Simulation summary

BiCuBaAs (I4/mmm, no. 139) / r²SCAN+rVV10 / density: 7.39 g/cm³ / cohesive energy: 3.65 eV/atom / states at Fermi level: 0.437 per eV per atom
Bi3AgTe2S3 (P3m1, no. 156) / DFT-PBE / formation energy: -0.24 eV/atom
Na3TlF6 (R3), gap: HSE06, wavelength: 589, thickness: 500 / r²SCAN with independent particles and HSE06's gap / electronic permittivity by independent particles: 2.10
YBS3 (Pna21) / hybrid DFT (HSE06) / theoretical band gap: 3.30 eV
hexagonal cadmium(II) sulfide, pressure: 3 GPa / DFT-PBEsol / volume: 23.8 Å³/atom [observed: CdS (P63mc) at ambient pressure: volume = 25.12 Å³/atom (diffraction)]
Si2GeSn (P-4m2, no. 115), (001) in-plane biaxial strain of +1% / DFT-PBEsol (remark: doubtful: the gap is so narrow that the bands may be crossed or inverted) / theoretical smallest direct gap: 0.131 eV
Os2AlSi (P4/mmm) / DFT (r2SCAN) / density: 13.92 g/cm³ / cohesive energy: 6.58 eV/atom / states at Fermi level: 0.44 per eV per atom
NbW (Pm-3m, no. 221) / DFT (LDA) (remark: without LO-TO splitting) / highest zone-center phonon: 239 cm-1